First-principles data

r2SCAN with HSE06 band edges run on t-ZrO₂, interstitial magnesium atom (Mgᵢ) (remark: further charges may be stable) finished: unpaired electrons (charge +2) = 0.00, unpaired electrons (charge +1) = 1
DFT (r2SCAN) run on Pb₂ScNbO₆ (R-3, #148) finished: theoretical band gap = 2.83 eV [experiment: Pb2ScNbO6 (alloy, Pm-3m): band gap 3.2 eV (optical absorption edge)]
r2SCAN+rVV10 run on MoTc (P-3m1, #164), (11-20) surface plane finished: surface energy = 3.22 J/m2
DFT (r2SCAN) run on K(H₃PO₄)(H₂PO₄) (P2₁/c, #14) finished: vibrational free energy (50 K) = 151 meV/atom, vibrational free energy (100 K) = 149 meV/atom, vibrational free energy (200 K) = 141 meV/atom, vibrational free energy (298 K) = 127 meV/atom, vibrational free energy (600 K) = 61 meV/atom, vibrational free energy (1000 K) = -70 meV/atom
DFT (r2SCAN) run on CaMgIr (Pnma) finished: mean Bader charge (Ca) = 1.31 e, mean Bader charge (Mg) = 1.47 e, mean Bader charge (Ir) = -2.78 e
HSE06+SOC run on Ag₂CdGeS₄ (I-42m, #121), hole carriers finished: Seebeck coefficient at 600 K (doping 1e+18 per cm³) = 703 μV/K, Seebeck coefficient at 600 K (doping 1e+19 per cm³) = 506 μV/K, Seebeck coefficient at 600 K (doping 1e+20 per cm³) = 313 μV/K, Seebeck coefficient at 600 K (doping 1e+21 per cm³) = 147 μV/K
r2SCAN+rVV10 run on Tl3Ge2Cl7 (I4/mmm) finished: electron effective mass = 0.29 m_e
r2SCAN+SOC run on VNi₄Ir (C2/m, #12) finished: orbital moments (spins along [1 0 −0.08], V) = -0.003 μB, orbital moments (spins along b, V) = -0.009 μB
spin-polarised G0W0@r2SCAN (with PBEsol+U's spin-orbit coupling added) run on Sr2VO4 (I4/mmm), start: r²SCAN finished: splitting of the conduction edge between the spins by G0W0 from r2SCAN with spin-orbit coupling = 0.00 eV, margin from the conduction edge up to the lowest empty d level by G0W0 from r2SCAN with spin-orbit coupling = 0.00 eV
DFT (r2SCAN) run on Ba₂RhOF₆ (Cc, #9) finished: energy above hull = 3 meV/atom, cohesive energy = 4.89 eV/atom, density = 5.48 g/cm³
DFT (r2SCAN) run on Sc₂GeP (R-3m, #166) finished: wavelength (dip in reflectance) = 510 nm, reflectance (dip in reflectance) = 40 %
DFT (r2SCAN) run on PtZn₂Ga (P6₃/mmc, #194) finished: states at Fermi level with spin-orbit coupling = 0.20 per eV per atom
Boltzmann equation in PET-MAD, on a structure that the potential relaxed and DFT didn't run on Sr₂Al₆O₁₁ (Pnnm, #58), temperature: 300 finished: mean lattice thermal conductivity at 300 K by the Boltzmann equation in a learned potential = 3.00 W/(m K), lattice thermal conductivity in its best direction at 300 K by the Boltzmann equation in a learned potential = 3.50 W/(m K), lattice thermal conductivity in its worst direction at 300 K by the Boltzmann equation in a learned potential = 2.40 W/(m K), ratio of the best direction's lattice thermal conductivity to the worst's at 300 K by the Boltzmann equation in a learned potential = 1.46, mean lattice thermal conductivity with one isotope of each element at 300 K by the Boltzmann equation in a learned potential = 3.01 W/(m K), mean width of the phonons, as a share of their frequency, at 300 K by the Boltzmann equation in a learned potential = 1.85 %
DFT (r2SCAN) run on Y₃Mg₃Rh₂Au (P-62m, #189) finished: colour CIELAB (L*) = 81, colour CIELAB (a*) = -2, colour CIELAB (b*) = 1, colour CIELAB (C*) = 2
DFT (r2SCAN) run on Rb₂TlBiO₄ (I-4, #82) finished: electrons per atom (filled shells, Rb 4p) = 5.9, band centre from the valence band top (filled shells, Rb 4p) = -11.02 eV, electrons per atom (filled shells, Tl 6s) = 0.9, band centre from the valence band top (filled shells, Tl 6s) = -6.21 eV, electrons per atom (filled shells, Tl 6p) = 0.9, band centre from the valence band top (filled shells, Tl 6p) = -3.49 eV
DFT (r2SCAN) run on Fe5Pt3 (P4/mmm) finished: density of states within about 0.2 eV of the Fermi level = 0.785 states/eV per atom, spin polarisation near the Fermi level = -67.15 %, largest spin moment on one atom = 3.083 μB